Computed values

[HSE06 hybrid DFT] FrRb₃Te₂ (P-4m2), V_Rb⁰ (site 1 of 3), 24-atom cell: calculated largest gap near EF = 2.214 eV, net magnetic moment of the simulation cell (spin only) = 1 μ_B, largest single-site spin moment (m_max) = 0.173 μ_B
[r2SCAN meta-GGA] ordered VPtS₁.₅Se₂.₅ (P1): calculated largest gap near EF = 0.202 eV, calculated HOMO-LUMO energy gap ΔEHL = 0.202 eV
[HSE06 hybrid DFT] sodalite-type Ca₄Al₆O₁₃, Ti_Ca, 1 in 8: calculated largest gap near EF = 4.333 eV, calculated HOMO-LUMO energy gap ΔEHL = 1.244 eV, net magnetic moment of the simulation cell (spin only) = 2 μ_B, largest single-site spin moment (m_max) = 1.671 μ_B
[HSE06 hybrid DFT] ordered In₀.₅Ga₀.₅BP₂ (Amm2): calculated largest gap near EF = 0.819 eV, calculated HOMO-LUMO energy gap ΔEHL = 0.819 eV
[DFT (PBEsol)] K₂TeBr₄I₂ (I4/m): calculated largest gap near EF = 1.724 eV, calculated HOMO-LUMO energy gap ΔEHL = 1.724 eV
[r2SCAN meta-GGA] HfZr2Pt4Sb4 (Fmm2), Cu substituting for Pt, 1 in 12: calculated largest gap near EF = 0.908 eV, calculated HOMO-LUMO energy gap ΔEHL = 0.000 eV
[DD-RSH-CAM] ordered Cd₀.₅Zn₀.₅Te (P-4m2), Hg_Zn, 1 in 8: calculated largest gap near EF = 1.860 eV, calculated HOMO-LUMO energy gap ΔEHL = 1.860 eV
[HSE06 hybrid DFT] Na₂NiO₂ (Immm), Al_Ni, under -0.5% of biaxial strain in the (100) plane (on the ordered crystal's own axes), 25% Al (remark: doubtful): calculated largest gap near EF = 0.882 eV
[HSE06 hybrid DFT] ordered In₀.₂₅Ga₀.₅Al₀.₂₅P (Pmm2), Mg_In, 1 in 4: calculated largest gap near EF = 2.068 eV, calculated HOMO-LUMO energy gap ΔEHL = 0.000 eV
[HSE06 hybrid DFT] Y₃ScO₆ (Cmc2₁), Hf_Sc, 1 in 4: calculated largest gap near EF = 4.662 eV, calculated HOMO-LUMO energy gap ΔEHL = 0.671 eV, net magnetic moment of the simulation cell (spin only) = 1 μ_B, largest single-site spin moment (m_max) = 0.163 μ_B
[HSE06 hybrid DFT] NiWO4 (P2/c), Na substituting for W, 1 in 4 (remark: not the ground state): calculated largest gap near EF = 0.618 eV, calculated HOMO-LUMO energy gap ΔEHL = 0.573 eV, net magnetic moment of the simulation cell (spin only) = 5 μ_B, largest single-site spin moment (m_max) = 1.028 μ_B; vs measured: undoped NiWO4 (monoclinic wolframite, P2/c): band gap 3.0 eV (powder, 300 K, optical absorption)
[MS0] CsH2SI (P21/m), Te substituting for I, 1 in 6: calculated largest gap near EF = 2.727 eV, calculated HOMO-LUMO energy gap ΔEHL = 0.619 eV
[HSE06 hybrid DFT] CsVCl₆ (F-43m), Mo_V, 1 in 4: calculated largest gap near EF = 1.024 eV, calculated HOMO-LUMO energy gap ΔEHL = 0.959 eV, net magnetic moment of the simulation cell (spin only) = 1 μ_B, largest single-site spin moment (m_max) = 0.882 μ_B
[PBE0-1/3] LiAl₅O₈ (P4₃32), Oᵢ⁰, 56-atom cell: calculated largest gap near EF = 8.490 eV, calculated HOMO-LUMO energy gap ΔEHL = 8.490 eV
[HSE06 hybrid DFT] Cs₃SO₄F (P-43m), Oᵢ⁰, 36-atom cell: calculated largest gap near EF = 3.462 eV, calculated HOMO-LUMO energy gap ΔEHL = 1.308 eV, net magnetic moment of the simulation cell (spin only) = 2 μ_B
[HSE06 hybrid DFT] MnC₂N₂S₂ (P-1), N_C⁰, 28-atom cell: calculated largest gap near EF = 2.110 eV, calculated HOMO-LUMO energy gap ΔEHL = 2.110 eV, net magnetic moment of the simulation cell (spin only) = 1 μ_B, largest single-site spin moment (m_max) = 3.985 μ_B; vs measured: undoped MnC2N2S2 (C2/m): band gap 4.2 eV (powder, diffuse reflectance)